YMgCuP2 [P3m1], holes | r2SCAN+SOC (remark: The undoped crystal's own electrons and holes change the coefficient by 10 μV/K or more up to 10¹⁹ per cm³ at 600 K and up to 10¹⁹ at 900 K, and the second set's often at heavier doping and lower temperature too. Those values hang on the gap, and on giving electrons and holes the same relaxation time. r2SCAN usually makes a gap too narrow. HSE06 gives these bands a gap of 0.77 eV) | thermoelectric power at 300 K and a carrier density of 1e+18 cm⁻³: 440 μV/K | thermoelectric power at 300 K and a carrier density of 1e+19 cm⁻³: 247 μV/K | thermoelectric power at 300 K and a carrier density of 1e+20 cm⁻³: 88 μV/K | thermoelectric power at 300 K and a carrier density of 1e+21 cm⁻³: 27 μV/K
tetragonal ErSiTi [P4/nmm, No. 129], +1.6% biaxial strain in the (110) plane | DFT (PBEsol) | highest spin magnetic moment among all atomic sites: 2.578 Bohr magnetons | average in-plane stress (tensile positive): 2.337 GPa; vs observed: ErSiTi (P4/nmm): ordered moment = 8.4 μB (for Er, give or take 0.5, at 2 K, by neutron diffraction, on a powder)
orthorhombic CrPW [Pnma, No. 62] | r2SCAN meta-GGA | logarithmic volume derivative of the magnetic moment: 2.43 | bulk modulus: 246 GPa
rhombohedral PdCoO2(0001)/orthorhombic AlGaN2(100) [wurtzite (11-20)] interface | r2SCAN+rVV10 | minimum distance across the interface d_min: 2.07 angstrom | interfacial dipole shift: -0.500 eV
cubic Ge6Pt7Sc4 [Im-3m, No. 229] | r2SCAN meta-GGA | volume per atom: 16.7 Å³/atom
orthorhombic As3Rb2 [Fmmm, No. 69] | r2SCAN+SOC (remark: The undoped crystal's own electrons and holes change the coefficient by 10 μV/K or more up to 10¹⁸ per cm³ at 600 K and up to 10¹⁹ at 900 K, and the second set's often at heavier doping and lower temperature too. Those values hang on the gap, and on giving electrons and holes the same relaxation time. r2SCAN usually makes a gap too narrow. HSE06 gives these bands a gap of 0.93 eV) | σ_aa/τ at zero doping and T = 600 K: 0.0088 ×10¹⁸ per Ω m s | σ_aa/τ at zero doping and T = 900 K: 0.14 ×10¹⁸ per Ω m s | intrinsic electrical conductivity in the b direction divided by the relaxation time at 600 K: 0.011 ×10¹⁸ per Ω m s | intrinsic electrical conductivity in the b direction divided by the relaxation time at 900 K: 0.18 ×10¹⁸ per Ω m s | relaxation-time-normalized electrical conductivity of the undoped crystal parallel to the c axis at 600 K: 0.0076 ×10¹⁸ per Ω m s | relaxation-time-normalized electrical conductivity of the undoped crystal parallel to the c axis at 900 K: 0.095 ×10¹⁸ per Ω m s
monoclinic GaNi2SSe2 [Cc, No. 9] | r2SCAN meta-GGA | average phonon frequency: 184 cm-1 | Debye temperature from the first moment of the phonon density of states: 353 K | largest gap in the phonon spectrum: 54 cm-1 | energy of zero-point lattice vibrations: 34.3 meV atom⁻¹ | heat capacity per unit mass at constant volume and 298 K: 0.367 J/g·K
orthorhombic KLuNiO3 [Cmcm, No. 63] | r2SCAN+U | volume per atom: 15.7 Å³/atom
LiNb3 [P4/mmm] | DFT (PBEsol) | total magnetic moment per atom: 0.00 μ_B/atom
beta-CSi, interstitial H | HSE06 hybrid DFT (remark: shallow levels aren't counted) | highest stable charge state: 1 e | lowest stable charge state q_min: -1 e
tetragonal Cu4S3Tl [P4/mmm, No. 123] | r2SCAN meta-GGA | free-carrier plasma frequency: 2.22 eV | Fermi velocity v_F (rms): 2.78 ×10⁵ m/s | resistivity–mean free path product (ρλ): 28.4 ×10⁻¹⁶ Ω m² | ħω_p,min: 1.23 eV | largest principal plasma frequency: 2.58 eV | figure of merit ρλ along the optimal transport axis: 21.5 ×10⁻¹⁶ Ω m²
monoclinic F5PdPt [C2/c, No. 15], Ir-on-Pt substitution, 1 in 4 | r2SCAN+rVV10 | spin polarisation in the vicinity of the Fermi level: -12.81 % | highest spin magnetic moment among all atomic sites: 1.089 Bohr magnetons
tetragonal B2Ca2O7Si [P-421m, No. 113], vacancy on the Si sublattice, in the growth that favours it most | r2SCAN with HSE06 band edges (remark: further charges may be stable) | defect formation energy of the +2 charge state for E_F at the valence band edge: 2.62 eV | defect formation energy of the +1 charge state for E_F at the valence band edge: 3.91 eV | defect formation energy of the 0 charge state for E_F at the valence band edge: 5.84 eV | defect formation energy of the -1 charge state for E_F at the valence band edge: 8.27 eV | defect formation energy of the -2 charge state for E_F at the valence band edge: 10.96 eV | defect formation energy of the -3 charge state for E_F at the valence band edge: 14.79 eV
monoclinic GeAs [C2/m] | r2SCAN+SOC (remark: The undoped crystal's own electrons and holes change the coefficient by 10 μV/K or more up to 10¹⁹ per cm³ at 900 K, and the second set's often at heavier doping and lower temperature too. Those values hang on the gap, and on giving electrons and holes the same relaxation time. r2SCAN usually makes a gap too narrow. HSE06 gives these bands a gap of 0.93 eV) | intrinsic carrier density at 600 K: 5.7e+16 cm^-3 | intrinsic carrier density at 900 K: 1.3e+18 cm^-3
Pnma BaSi2O5(100) on Fm-3m BaO(100) | r2SCAN+rVV10 | ideal work of separation (W_sep): 0.548 J/m^2 | minimum distance across the interface d_min: 2.57 angstrom | interfacial dipole shift: -0.183 eV
hexagonal AlV3Zr2 [P63/mmc, No. 194] | r2SCAN meta-GGA | total magnetic moment per atom: 0.15 μ_B/atom